Calculated properties

## tetragonal Ga2 S4 Sb1 (No. 87)
r2SCAN+rVV10 shifted to the HSE06 gap results
refractive index perpendicular to the c axis at 589 nm: 2.70
refractive index at 589 nm for light polarized along c: 2.17

## (100)-oriented tetragonal double perovskite Sr2GaSbO6 surface, 2 O termination above Sr2GaSbO2, from the bulk band edges
r2SCAN results
surface electron affinity: 4.8 eV

## orthorhombic Co1 Mo2 Rh1 (No. 47)
r2SCAN + spin-orbit coupling results
Co orbital magnetic moment (spin quantization axis along a): 0.053 Bohr magnetons

## post-perovskite MgGeO3 (Cmcm)
GW (G0W0@r2SCAN) results
calculated minimum direct energy gap: 5.64 eV
Z_VBM: 0.80
CBM quasiparticle weight Z: 0.85
calculated electronic band gap Eg with SOC included: 5.61 eV
calculated minimum direct band gap with spin-orbit coupling: 5.64 eV
observed: MgGeO3 (Pbca): optical gap 5.68 eV (polycrystal, 295 K, diffuse reflectance)

## zincblende beryllium polonide (No. 216), temperature: 600, bands: hse06, carriers: holes, doping: 19
AMSET without the carriers' screening of phonons (r2SCAN's bands fitted to HSE06's, without spin-orbit coupling) results
p-type carrier mobility at 600 K computed with AMSET: 112 cm²/Vs
second-best-axis μp at 600 K computed with AMSET: 112 cm²/Vs
POP share of the total hole scattering rate at 600 K (pure crystal): 71 %
1/τ_POP (holes, pure crystal, 600 K): 30.2 per ps
μp from AMSET at 600 K and 10¹⁹ holes/cm³: 62 cm²/Vs
σ (p = 10¹⁹ cm⁻³, 600 K, AMSET): 100 S/cm

## monoclinic O6 Sb2 U1 (No. 12)
HSE06 results
ε∞: 4.73
refractive index n: 2.18
birefringence: 0.177
below-gap reflectance: 0.137
electronic dipole polarizability: 17.5 Å³ per formula unit

## monoclinic Ge2 Mn1 O6 Zn1 (No. 14)
r2SCAN+U shifted to the HSE06 gap results
RI at 589 nm (43° from the c axis): 1.84
refractive index along the b axis at 589 nm: 1.86
refractive index n at 30° from [100] (λ = 589 nm): 1.87

## TiN(001)/YOF(0001)
r2SCAN+rVV10 results
remark: this method failed a lab check: a work of adhesion's change between two substrates
interfacial work of separation: 0.470 J/m2
interfacial work of adhesion (bounded above by 2γ of the metal): 0.465 J/m2
Young–Dupré contact angle: 138 °

## Ti6ZnIn (Pm-3)
r2SCAN results
remark: metallic, and in good metals electrons carry most of the heat
Pugh ratio (K/G): 1.58
longitudinal wave speed cL: 5.93 km s⁻¹
transverse acoustic velocity: 3.47 km s⁻¹
average sound velocity: 3.85 km s⁻¹
θ_Debye: 446 K
minimum lattice thermal conductivity: 1.1 W/m-K

## Bi9Sb4As3 (R-3m)
r2SCAN+rVV10 results
shear modulus of elasticity: 36 GPa
Young's modulus of elasticity: 90 GPa

## monoclinic Fe1 Ir1 Li4 O6 (No. 5)
r2SCAN+U shifted to the HSE06 gap results
lowest photon energy with direct absorption coefficient α_dir ≥ 10 μm⁻¹: 1.54 eV

## wadsleyite (magnesium orthosilicate) (No. 74), V_{Mg}, position 4a, x/a = 0, y/b = 0, z/c = 0
r2SCAN with HSE06 band edges results
remark: further charges may be stable
(1−/2−) CTL above the VBM: 2.19 eV
(1−/2−) CTL below the CBM: 4.44 eV

## AuAsO4 (I-4), (100) surface, 6.0 Å film
PBEsol results
calculated smallest valence-to-conduction band gap at the same k-point: 1.732 eV

## Y4GeBiSe2 (Imma), -3% biaxial strain in the (001) plane
optPBE-vdW results
density of states within about 0.4 eV of the Fermi energy: 0.285 states/eV per atom

## tetragonal Hf2 Ti1 Zn3 (No. 123)
r2SCAN results
Fermi-level DOS including spin-orbit effects: 0.25 per eV per atom
cohesive energy including spin-orbit coupling: 3.75 eV per atom

## PtS2Cl6 (P-1), at 2 GPa
r2SCAN+D3(BJ) results
min. optical phonon freq. at Γ (imag. as negative): 69.81 1/cm